Formula, Space group, System, Theory, Computed bandgap [eV], expt.
NaScGaZr2N5, P3m1, -, r2SCANh, 1.91, -
La2GaSi2, Immm, -, HSE03+SOC, 0.00, -
Nb14FePt, P4/mmm, -, r²SCAN, 0.00, -
filled beta-cristobalite-type CsTaN2, -, -, r²SCAN, 2.52, "band gap = 2.2 eV (powder, diffuse reflectance)"
In4Al2AsBi5, P3m1, -, HSE06, 0.00, -
Rb2Cu2PaTe4, C2/m, -, HSE06, 1.11, -
Ba5Sn2O9, C2, -, HSE06, 4.11, -
Li2YAcTe4, P2/m, -, HSE06, 1.67, -
ZrAt2Br, Cmcm, -, r2SCAN+rVV10, 0.00, -
ordered Mg0.4Cd0.6Se0.2S0.2Te0.6, C2221, -, PBEsol+U, 1.09, -
C7H4O3Pb, P21/c, -, r2SCAN+rVV10, 2.89, -
FeO2 (iron dioxide), P42nm, "ε_[100] = +0.8%, uniaxial", PBEsol+DMFT, 0.00, -